Calculated properties

According to HISS, a Cu$_{i}$ (q = 0) center in monoclinic VB$_{2}$F$_{8}$ [#12] (calculated in a cell of 33 atoms) has a calculated widest gap near the Fermi level of 2.925 eV, a calculated gap between filled and empty levels of 2.925 eV, a net spin moment of the cell of 10 μB and a largest spin moment on one atom of 2.693 μB.
At the r2SCAN with spin–orbit coupling level, mobile holes (h⁺) in triclinic Ba$_{4}$Bi$_{2}$O$_{9}$ [#2] (remark: The undoped crystal's own electrons and holes change the coefficient by 10 μV/K or more up to 10¹⁸ per cm³ at 900 K, and the second set's often at heavier doping and lower temperature too. Those values hang on the gap, and on giving electrons and holes the same relaxation time. r2SCAN usually makes a gap too narrow; The holes are so heavy that they may hop rather than move in bands, which the calculation assumes) shows a highest power factor over relaxation time (300 K) of 2.8 ×10¹⁰ W/(m K² s).
According to r2SCAN+U, monoclinic Ni$_{2}$SiO$_{5}$ [#6] has a magnetic moment of 0.06 μB per atom.
At the r2SCAN level, monoclinic LiSr$_{2}$ScB$_{4}$O$_{10}$ [#14] shows an electron mass (along b) of 3.4 m_e, an electron mass (at 13° from the normal to the ab plane) of 24 m_e and an electron mass (at 13° from a) of 44 m_e.
According to r2SCAN, TiAs2O7 [C2/c] (at 600 K) has a cubic forces at classical thermal displacements percent of harmonic of 21, a four phonon percent of heat carrying phonons scattering of 19 and a tunnelling percent of conductivity of 22.
According to HSE06, orthorhombic CsCuNpTe$_{3}$ [#63] has a calculated band gap of 1.36 eV.
At the PBEsol level, the tetragonal Hg$_{3}$ZnSe$_{4}$ (100) surface [#121] (9.0-Å-thick slab) shows a surface energy of 0.47 J/m².
According to r2SCAN, the cubic ZrNiBi (111) surface [#216] (Bi-terminated, with Ni beneath and, on the other side, Zr-terminated, with Ni beneath) has a mean surface energy of 0.92 J/m² and a mean tensile surface stress averaged over directions of 2.3 N/m.
At the HSE06 level, scheelite-type calcium molybdate [#88] shows a calculated least direct gap of 5.07 eV, a density of 4.22 g/cm³ and an energy above competing phases of -148 meV/atom. In experiments on CaMoO4 (I41/a), the band gap is 3.87 eV (powder, optical band gap) and the density is 4.35 g/cm³.
According to r2SCAN, tetragonal SrGa$_{2}$Al$_{2}$ [#129] has an interband ε2 (3 eV) of 23 and an interband ε2 (5 eV) of 4.5.
According to r2SCAN+rVV10, tetragonal Sr$_{8}$SnBi$_{5}$ [#82] has an elastic constant (C16) of -1.8 GPa.
According to r2SCAN+rVV10, trigonal Nb$_{3}$SBr$_{7}$ [#156] has a hole mass (in the ab plane) of 6.4 m_e and a hole mass (along c) of 7.8 m_e.